Calculated properties

Compound & Space group & System & experiment & Functional & Remark & Result \\
\hline
Zr$_3$Au$_4$Al$_2$ & No. 12 & - & - & r2SCAN & - & Zr 4d partial density of states at the Fermi level per eV per Zr atom 0.73; Au 5d partial density of states at the Fermi level per eV per Au atom 0.10; Al 3p partial density of states at the Fermi level per eV per Al atom 0.34 \\
Ni$_2$Mn$_3$O$_8$ & No. 12 & T/K = 600 & - & r²SCAN+U & - & lattice component of thermal conductivity (κ$_l$) 12 W/mK; lattice thermal conductivity κ$_{pure}$ of isotopically pure material 12 W/mK; κ$_{lat}$ (grain size 100 nm) 7.7 W/mK; thermal diffusivity of the lattice 3.2 mm²/s; constant-volume heat capacity 3.78 MJ/(m³ K); anharmonic linewidth/frequency (heat-capacity-weighted, %) 1.8 \\
TiPdNiAu & No. 119 & - & - & PBEsol & - & Θ$_D$ (elastic) 350.0 K \\
MgCoSiO$_4$ & No. 62 & - & - & r²SCAN+U shifted to the HSE06 gap & - & n$_∞$ 1.72; clamped-ion dielectric permittivity ε(∞) 2.97; index of refraction at 589 nm 1.74; optical anisotropy Δn in the long-wavelength limit 0.014; birefringence (λ = 589 nm) 0.016; Abbe's number 56 \\
Mg4VO5 & C2/c & - & - & r²SCAN+U & - & maximum atomic magnetic moment μ$_{max}$ 2.20 Bohr magnetons; net magnetization 0.00 T; energy gain of the FM state over the most stable alternative spin configuration -146 meV per magnetic atom \\
HgCuSSe & No. 156 & - & - & r2SCAN & - & volume per atom 22.9 Å³ per atom \\
NbVW & No. 129 & - & - & r2SCAN & - & volume per atom 15.7 Å³ per atom \\
HfZrMoAu & No. 99 & - & - & r2SCAN & metallic, and in good metals electrons carry most of the heat & electronic part of the thermal conductivity at 300 K derived from the electrical resistivity via the W–F law 28 W/mK; bulk-to-shear modulus ratio 3.35; compressional wave velocity 4.18 km/s; sound velocity v$_T$ (shear mode) 1.93 km/s; average elastic wave velocity v$_m$ 2.17 km/s; Debye temperature θ$_D$ 243 K; lower limit of lattice thermal conductivity 0.63 W/mK \\
La$_2$ScCu$_2$ & No. 127 & - & - & r2SCAN & - & volume per atom 24.6 Å³ per atom \\
CuBSeS & No. 81 & - & - & WC & - & average electron effective mass 0.48 m_0 \\
Ca$_2$LaSbO$_6$ & No. 14 & - & - & r2SCAN & - & volume per atom 14.0 Å³ per atom \\
NiTeO$_4$ & No. 10 & - & - & r²SCAN+U+rVV10 shifted to the HSE06 gap & - & n$_∞$ 1.99; clamped-ion dielectric permittivity ε(∞) 3.95; index of refraction at 589 nm 2.04; optical anisotropy Δn in the long-wavelength limit 0.238; birefringence (λ = 589 nm) 0.256; lowest photon energy with direct absorption coefficient α$_{dir}$ ≥ 1 μm⁻¹ 3.52 eV \\
Bi$_2$ScAlO$_6$ & No. 146 & - & - & LDA & doubtful: it includes the strain energy of another functional's geometry & formation energy from the elements -2.55 eV atom⁻¹ \\
SrZrN2 & R-3m & - & - & HSE06 & - & calculated lowest direct bandgap 1.72 eV; crystal density 5.95 g/cm^3; formation energy with respect to competing phases 11 meV per atom \\
Ba3Lu4O9 & R3 & - & - & r2SCAN & - & stiffness coefficient c$_{11}$ 213 GPa; stiffness coefficient c$_{12}$ 90.9 GPa; stiffness coefficient c$_{13}$ 60.0 GPa; stiffness coefficient c$_{33}$ 233 GPa; stiffness coefficient c$_{44}$ 44.4 GPa; stiffness coefficient c$_{14}$ -2.8 GPa \\
Na$_2$Ag$_2$NiCl$_6$ & No. 12 & - & - & r²SCAN+U+rVV10 & - & electron DOS mass m$_{de}$ 18 m_0; effective conduction band density of states (300 K) 1.8e+21 cm^-3; energy offset of the next same-spin conduction band 0.09 eV; effective mass of holes 3.5 m_0; hole DOS effective mass 6.2 m_0; hole effective density of states (Nv) at 300 K 3.9e+20 cm^-3 \\
CsBaUCl$_6$ & No. 163 & - & - & r²SCAN+U & - & Cs 5p PDOS per atom integrated over occupied states 6.0; occupied Cs 5p band center relative to the valence band maximum -8.91 eV; Ba 5p PDOS per atom integrated over occupied states 6.0; occupied Ba 5p band center relative to the valence band maximum -13.49 eV; U 6d PDOS per atom integrated over occupied states 1.6; U 5f PDOS per atom integrated over occupied states 3.2 \\
AgTaS$_3$ & No. 63 & antisite Ta on the Ag sublattice (Ta$_\text{Ag}$), at the defect's most favorable μ limit & - & r²SCAN with HSE06 band edges & further charges may be stable & E$_{form}$ (E$_F$ at midgap) 3.87 eV \\
LaNbGa & No. 129 & - & - & r2SCAN & - & absorption cross section per unit volume of a small sphere in water from 400 to 700 nm 13 μm²/μm³; absorption cross section per unit volume of a small sphere in water from 700 to 1350 nm 5.1 μm²/μm³ \\
LiO (lithium peroxide) & No. 12 & - & LiO (P63/mmc): optical gap = 3.0 eV (powder, 295 K, UV/Vis diffuse reflectance) & HISS & - & calculated smallest direct gap 6.678 eV \\
Sc$_2$ZrSnN & No. 123 & - & - & r2SCAN & - & formation energy from the elements -1.16 eV atom⁻¹ \\
Nb$_4$V$_3$Mo$_4$ & No. 12 & - & - & r2SCAN & - & formation energy from the elements -0.05 eV atom⁻¹ \\
PuCu$_2$Si$_2$ & No. 139 & - & - & LDA & - & average DOS within approximately ±0.4 eV of the Fermi level 1.377 states/eV per atom; maximum spin magnetic moment on a single atom 4.734 Bohr magnetons \\
Tl$_3$MnPu$_2$Se$_6$ & No. 12 & - & - & r²SCAN+rVV10 & - & unscreened plasma frequency 0.48 eV; square root of the mean-square Fermi velocity 1.06 ×10⁵ m/s; ρλ 245 ×10⁻¹⁶ Ω m²; lowest plasma frequency ω$_p$ 0.32 eV; largest intraband plasma frequency 0.69 eV; ρλ along the most favorable axis 128 ×10⁻¹⁶ Ω m² \\